Computed values

With rMS-RPBEl, we obtain for orthorhombic MgSiN2 (space group Pna21) a theoretical band gap of 4.30 eV. When MgSiN2 (Pna21) is measured, the band gap is 5.6 eV (X-ray emission and absorption).

With r2SCAN, we obtain for the copper germanide Cu2Ge (space group Pnma) a theoretical band gap of 0.00 eV.

With PBEsol, we obtain for Ag2TlPBr6 (space group R-3) a theoretical band gap of 1.82 eV.

With HSE06, we obtain for Ca2Pb3O8 (space group C2/m) a theoretical band gap of 2.64 eV.

Calculations on MnCo2Sn (space group Fm-3m) (+2.25% shear strain between [110] and [001]) with HSE06 yield a theoretical band gap of 0.00 eV.

With HSE06, we obtain for a randomly mixed alloy of Nb0.75V1.25O5 (space group C2/c) a theoretical band gap of 2.98 eV.

Calculations on C22H28Br2N4O2PdS2 (space group P-1) with r²SCAN+rVV10 yield a theoretical band gap of 2.21 eV.

With r²SCAN+rVV10, we obtain for BaCaCl4F16 (space group P422) a theoretical band gap of 3.89 eV.

With HISS, we obtain for In3BN3P (space group P3m1) (ε_biax = +1% in the (11-20) plane) a theoretical band gap of 0.54 eV.

Calculations on Ga2Al2GeO8 (space group C2/m) with HSE06 yield a theoretical band gap of 5.12 eV.

With HSE06, we obtain for the manganese hafnium selenide Mn2HfSe4 (space group Cmmm) a theoretical band gap of 1.56 eV.

Calculations on the rubidium potassium sodium selenide RbKNa2Se2 (space group P4mm) with r²SCAN+rVV10 yield a theoretical band gap of 2.59 eV.

With r2SCAN, we obtain for NbBSe (space group P-3m1) a theoretical band gap of 0.00 eV.

Calculations on C20H28CoN4O12 (space group P-1) with HSE06 yield a theoretical band gap of 3.77 eV.

Calculations on XeC2O4F2 (space group C2/m) (ε_biax = -4.5% in the (100) plane) with HSE12 yield a theoretical band gap of 5.26 eV.

With HSE06, we obtain for the Zr-V-Ga compound Zr2VGa3 (space group R-3m) a theoretical band gap of 0.00 eV.

Calculations on the vanadium bismuth telluride VBiTe (space group Pmn21) with HSE06 (remark: not the ground state) yield a theoretical band gap of 0.00 eV.

With r2SCAN, we obtain for LiCN (space group Cmcm) a theoretical band gap of 0.00 eV.

Calculations on the rubidium bismuth fluoride Rb4BiF (space group Cmcm) with HSE06 yield a theoretical band gap of 0.54 eV.

With HSE06, we obtain for the lithium manganese copper phosphide Li3Mn4CuP4 (space group P4/nmm) a theoretical band gap of 0.61 eV.

With r2SCAN, we obtain for the barium niobium oxide BaNb8O14 (space group Pbam) a theoretical band gap of 0.33 eV.

Calculations on BNH5Br (space group Cmc21) with r²SCAN+D3(BJ) yield a theoretical band gap of 5.76 eV.

With HSE06, we obtain for RbEuO2 (space group R-3m) a theoretical band gap of 3.18 eV.

Calculations on the Co-Pd-Pt compound CoPd2Pt2 (space group I4/mmm) with r2SCAN yield a theoretical band gap of 0.00 eV.

With DSH+SOC, we obtain for BiN2F5 (space group Immm) (on the lattice of SbN2F5) a theoretical band gap of 7.96 eV.

Calculations on Sr2PrSbO6 (space group P21/c) with r2SCAN (remark: 4f levels left out) yield a theoretical band gap of 4.42 eV.

With HSEsol, we obtain for α-BaZn2As2 (space group Pnma) a theoretical band gap of 0.68 eV. Measurements on BaZn2As2 (tetragonal ThCr2Si2-type (beta), I4/mmm) find a band gap of 0.23 eV (ceramic, four-probe dc conductivity).

Calculations on the cadmium bismuth antimonide CdBiSb (space group C2) with HSE06 yield a theoretical band gap of 0.00 eV.

With PBEsol, we obtain for Rb3AuC4N4 (space group R3c) a theoretical band gap of 4.43 eV.

Calculations on Ca6Mg3SiSb2N2 (space group P-3m1) with HSE06 yield a theoretical band gap of 0.76 eV.

With HSE06, we obtain for the cesium manganese selenide Cs2Mn3Se4 (space group Ibam) a theoretical band gap of 3.29 eV.

With optB88-vdW, we obtain for the indium gallium antimonide InGa4Sb5 (space group R3m) (P = 4.5 GPa) (remark: doubtful: the gap is so narrow that the bands may be crossed or inverted) a theoretical band gap of 0.02 eV.